Computed values

Crystal, Symmetry, System, Functional, Remark, Result, experiment
Rh3MnSc2, No. 164, -, r2SCAN, -, shear modulus 71.1 GPa; Young's modulus 185 GPa; Poisson ratio 0.30; density 8.03 g/cm³; hydrostatic bulk modulus 157 GPa; universal anisotropy index 0.01, -
IrZnF6, No. 148, -, PBEsol, -, calculated band gap 0.0 eV, -
SnTi4Hf, No. 191, -, r2SCAN, -, Neel temperature 432 K; mean field temperature 550 K; Curie Weiss temperature -395 K; magnon bandwidth 424 meV; fastest magnon speed 90 km/s, -
Rh9Cr2V, No. 123, -, r2SCAN + spin-orbit coupling, -, magnetic anisotropy constant -0.17 MJ/m³; magnetic anisotropy energy -0.056 meV per magnetic atom, -
Sc3Ir2Sn3, P-62m, -, r2SCAN, -, states at Fermi level with spin-orbit coupling 0.32 per eV per atom, -
LaWN3, C2/c, -, r2SCAN, -, nearest neighbours (W–N) 1.79 Å; nearest neighbours (La–N) 2.43 Å, -
Hf5ScP6, No. 12, -, r2SCAN, -, unscreened plasma energy of free electrons 5.73 eV; least unscreened plasma energy over polarisations 5.25 eV; lowest plasmon 19.39 eV; sunlight absorbed by an opaque piece 41 %; daylight through a 10 nm film 45 %; width of hyperbolic range 0.00 eV, -
GaSeTe, No. 1, -, r2SCAN, -, volume 28 Å³ per atom, -
TaPtS5, Cmcm, holes, HSE06 + spin-orbit coupling, -, Seebeck coefficient at 600 K (doping 1e+18 per cm³) 3 μV/K; Seebeck coefficient at 600 K (doping 1e+19 per cm³) 3 μV/K; Seebeck coefficient at 600 K (doping 1e+20 per cm³) 4 μV/K; Seebeck coefficient at 600 K (doping 1e+21 per cm³) 11 μV/K, -
RhNi3Nb4, No. 47, -, PBEsol, -, elastic Debye temperature 359.8 K, -
zinc telluride (ZnTe), No. 136, -, LDA, -, lowest optical phonon at the zone centre (negative if imaginary) 12.51 cm⁻¹, -
amorphous Hf86Ti9La5 oxide, -, -, r2SCAN with HSE06's shift, a learned potential made the glass, calculated Tauc gap 4.51 eV; refractive index at 633 nm 2.129, -
Bi2Cs3Br6Cl3, No. 164, -, r2SCAN+rVV10, -, energy above hull 0.0 meV/atom; cohesive energy 3.00 eV/atom; density 4.64 g/cm³; formation energy with spin-orbit coupling -1.501 eV/atom, -
Hg3CdS3Se, No. 160, -, Stillinger-Weber (force field), -, bulk modulus 62 GPa, -
C13H13BrN2O2, P21, -, r2SCAN+rVV10, -, energy above hull 266 meV/atom; cohesive energy 4.88 eV/atom; density 1.71 g/cm³, -
TiTmO3Cl, No. 12, -, r2SCAN, -, volume 14 Å³ per atom, -
Zn6Cu2Ni, No. 164, -, r2SCAN, -, wavelength (dip in reflectance) 630 nm; reflectance (dip in reflectance) 56 %, -
SnAlHf4N2, No. 187, -, r2SCAN, -, field gradient Vzz (Al) -4.50 ×10²¹ V/m²; field gradient's asymmetry (Al) 0.00; quadrupole coupling size (Al) 15.9 MHz; highest NQR line (Al) 4.78 MHz; field gradient Vzz (Sn) -24.0 ×10²¹ V/m²; field gradient's asymmetry (Sn) 0.00, -
lanthanum oxyorthosilicate (La2SiO5), No. 15, temp. 600 K, r2SCAN, -, median free path (heat carriers) 7.8 nm; median speed (heat carriers) 2.3 km/s; median lifetime (heat carriers) 3.0 ps, -
Ni4W, No. 87, -, SevenNet-l3i5 (machine-learned potential), -, volume 12 Å³ per atom, volume 11.67 Å³/atom (diffraction)
RuMgAs, No. 62, -, r2SCAN, -, colour CIELAB (L*) 73; colour CIELAB (a*) 2; colour CIELAB (b*) -4; colour CIELAB (C*) 4, -
YI2Cl, C2/m, -, "diffusion Monte Carlo on cohesion (with LDA's fixed nodes, against r2SCAN+rVV10)", -, correction by diffusion Monte Carlo to the cohesive energy -0.03 eV per atom, -
CdLaPS, No. 166, -, r2SCANh, -, calculated band gap 1.4 eV, -
Al8Pt, No. 139, -, r2SCAN, -, nearest neighbours (Al–Al) 2.73 Å; nearest neighbours (Pt–Al) 2.76 Å, -
silicon (Si), -, "diffusion of interstitial ruthenium, q=0, unpaired electrons: 2", HSE06, "By the program's test, r2SCAN's top is a crossing of two electronic states, and not a smooth saddle", migration barrier (in all three dimensions) 1.11 eV, -
MnP-type ruthenium monophosphide, -, -, PBEsol, -, volume 13 Å³ per atom, -
MoTi2In, No. 123, -, PBEsol+DMFT, -, largest lasting moment of a d shell in the paramagnet 0.116 μB; largest instantaneous moment of a d shell 1.714 μB; mass enhancement of the quasiparticles 1.141, -
In5Y2Ge, No. 47, -, r2SCAN, -, reflectance (450 nm) 71 %; reflectance (550 nm) 71 %; reflectance (633 nm) 70 %; reflectance (650 nm) 69 %, -
NaCsPH, No. 156, at a pressure of 2 GPa, PBEsol, -, volume 24 Å³ per atom, -
rhombohedral Bi2Te2Se(0001) on top of orthorhombic La3TaO7(110), -, -, r2SCAN+rVV10 with HSE06 band edges, -, valence offset (film less substrate) 0.99 eV, -
Y2MgPdO6, P21/c, -, r2SCAN, -, electron density of states mass 5.5 m_e; effective density of conduction states at 300 K 3.2e+20 per cm³; distance to the next conduction band 0.00 eV; hole mass 2.6 m_e; hole density of states mass 4.8 m_e; effective density of valence states at 300 K 2.6e+20 per cm³, -
CuBi2AgO2Se2, No. 115, -, r2SCAN shifted to the HSE06 gap + spin-orbit coupling, -, refractive index at long wavelengths 3.47; electronic permittivity 12.1; refractive index at 589 nm 4.00; birefringence at long wavelengths 0.166; birefringence at 589 nm 0.328; onset of direct absorption at 1 per μm 1.11 eV, -